Compound	Space group	System	Theory	Remark	Result	experiment
Cs₁₂Ir₃MoF₂₈	Immm, #71	-	DFT (r2SCAN)	-	E_f -2.63 eV/atom	-
CdSiP2	I-42d	-	DFT (r2SCAN)	-	D_calc 3.96 g/cm³; energy relative to the most stable decomposition products -114 meV per atom; cohesive energy per atom 3.42 eV/atom	density = 4 g/cm³ (chalcopyrite)
YSc₃Rh₂	Pmc2₁, #26	-	DFT (r2SCAN)	-	stiffness coefficient c11 107 GPa; stiffness coefficient c12 80.6 GPa; stiffness coefficient c13 74.5 GPa; stiffness coefficient c22 110 GPa; stiffness coefficient c23 64.5 GPa; stiffness coefficient c33 112 GPa	-
CuHgSBr	Pbam	-	DFT (r2SCAN)	-	Br 4p orbital occupancy per atom 5.7; VBM-referenced center of mass of the occupied Br 4p partial DOS -3.18 eV	-
1T-NiTe₂	P-3m1, #164	-	HSE12s	-	calculated electronic band gap 0.00 eV	band gap = 0 eV (a metal, no gap)
CaLaCoCu	Amm2	on the lattice of CaLaIrCu	vdW-DF3-opt1	-	calculated electronic band gap 0.00 eV	-
zinc blende MgTe	-	-	r2SCAN+rVV10	-	energy above hull (E_hull) 0.0 meV per atom; cohesive energy per atom 3.19 eV/atom; D_calc 3.78 g/cm³; SOC-corrected formation energy -1.019 eV/atom	MgTe (phase not stated): cohesive energy = 2.86 eV per atom (heats of formation), formation enthalpy = -50 kcal/mol (298 K); MgTe (wurtzite, P63mc): density = 3.85 g/cm³
ordered SiSe₁.₅S₀.₅	Cm, #8	mobile holes (h⁺)	HSE06 with spin–orbit coupling	-	peak relaxation-time-normalized power factor at 300 K 11 ×10¹⁰ W/(m K² s); peak relaxation-time-normalized power factor at 600 K 23 ×10¹⁰ W/(m K² s); peak relaxation-time-normalized power factor at 900 K 30 ×10¹⁰ W/(m K² s)	-
Sr₃GaPO₃	P6₃/mmc, #194	-	DFT (r2SCAN)	-	calculated minimum vertical band gap 1.194 eV	-
CaCr₄S₈	R-3m, #166	-	DFT (r2SCAN)	-	net spin moment 0.77 Bohr magnetons per atom	-
TlHgSbTe₃	Cmc2₁, #36	-	r2SCAN+rVV10	-	electric field gradient V_zz at Tl 3.15 ×10²¹ V/m²; electric field gradient V_zz at Sb -2.18 ×10²¹ V/m²; η_Q(Sb) 0.95; Sb quadrupolar coupling constant C_Q (absolute value) 28.6 MHz; max. NQR freq. (Sb) 7.62 MHz	-
beta-FeSO₄	-	-	optB88-vdW	-	E_f -1.32 eV/atom	FeSO4 (phase not stated): formation enthalpy = -928.4 kJ/mol (298 K)
BaCaMg2In2	P-3m1	-	DFT (r2SCAN)	-	average DOS within approximately ±0.2 eV of the Fermi level 0.535 states/eV per atom; direction-averaged Drude plasma frequency 3.122 eV; intraband plasma energy for polarisation parallel to the basal plane 3.248 eV; intraband plasma frequency ω_p (E ∥ c) 2.855 eV; (ρλ)_avg over directions 26.39 10⁻¹⁶ Ω m²; basal-plane ρλ 24.97 10⁻¹⁶ Ω m²	-
RbAu2Ga	Pmna	(001) surface	DFT (r2SCAN)	-	vacuum work function 2.86 eV	-
ZrGe on Ge(110)	-	-	DFT (r2SCAN)	-	interfacial energy γ 1.16 J/m²	-
Pb₄GeSe₃Te₂	R-3m, #166	in the unit cell of Pb₄SnSe₃Te₂	DFT (r2SCAN)	doubtful	harmonic mean of the directional hole effective masses 0.134 m0	-
Mo₅RhPt₂	P3m1, #156	in the unit cell of Ru₅RhPt₂	DFT-PBEsol	-	average nearest-neighbor distance 2.626 angstrom; average of the 12 shortest interatomic distances from the Mo site 2.700 angstrom	-
monolayer InSe in contact with Sn(101)	-	-	r2SCAN+rVV10	-	rigid work of separation 0.329 J/m²; interface distance d 2.981 angstrom; contact work function 4.335 eV; shift of the vacuum level caused by the 2D overlayer 0.133 eV	-
RuVCoGa	F-43m, #216	in the unit cell of RuFeCoGa	DFT (r2SCAN)	-	average nearest-neighbor distance 2.531 angstrom; average of the 8 shortest interatomic distances from the V site 2.531 angstrom	-
TiNb₅	Cmmm, #65	-	DFT (r2SCAN)	-	reflectance at a wavelength of 450 nm 54 %; reflectance at a wavelength of 550 nm 52 %; reflectance at a wavelength of 633 nm 56 %; reflectance at a wavelength of 650 nm 58 %	-
SnBiAsS	R3m, #160	-	rev-vdW-DF2	-	D_calc 6.82 g/cm³; energy relative to the most stable decomposition products 22 meV per atom	-
ScAlIrO6	P-31c	-	DFT (r2SCAN)	-	K_0 187 GPa	-
SrPtGe₃	I4mm, #107	pressurized to 5 GPa	HSE12	-	average volume per atom 19.4 Å³/atom	-
Ca2ZnBi2	Ibam	-	r2SCAN+rVV10	-	Zn quadrupolar coupling constant C_Q (absolute value) 4.50 MHz; max. NQR freq. (Zn) 1.35 MHz; electric field gradient V_zz at Bi -34.3 ×10²¹ V/m²; η_Q(Bi) 0.48; Bi quadrupolar coupling constant C_Q (absolute value) 350 MHz; max. NQR freq. (Bi) 57.2 MHz	-
SrMnGa2Ge	P4/mmm	-	DFT (r2SCAN)	-	⟨μ_spin(Mn)⟩ including induced moments 2.05 Bohr magnetons	-
melt-quenched amorphous Si₂₉As₃₈Se₃₃ (at.%)	-	-	r2SCAN+rVV10	a learned potential made the glass; this method failed its lab check; its conductivities tend to be low	Allen–Feldman thermal conductivity κ_AF at 300 K 0.170 W m-1 K-1; coefficient of thermal diffusivity at 300 K 0.125 mm²/s	-
ScCu₄Al	F-43m, #216	-	DFT (LDA)	-	calculated electronic band gap 0.00 eV	-
ordered Sr₂Sb₀.₅As₀.₅	P4/mmm, #123	-	r2SCAN+rVV10	-	stiffness coefficient c11 56.8 GPa; stiffness coefficient c12 30.3 GPa; stiffness coefficient c13 13.5 GPa; stiffness coefficient c33 74.3 GPa; stiffness coefficient c44 13.1 GPa; stiffness coefficient c66 30.9 GPa	-
VTe	R-3m	-	r2SCAN+rVV10	-	D_calc 6.39 g/cm³; cohesive energy per atom 4.22 eV/atom	-
YBiCl6	C2	-	r2SCAN+rVV10	-	valence band DOS mass 6.3 m0; effective density of states in the valence band at 300 K 4e+20 cm^-3; ΔE(VB1–VB2) 0.43 eV	-
ZnFeGe2O6	C2/c	-	r2SCAN+U	-	net spin moment 0.00 Bohr magnetons per atom	-
La₃Pt₃Sb₄	I-43d, #220	-	r2SCAN+rVV10	-	D_calc 9.88 g/cm³	-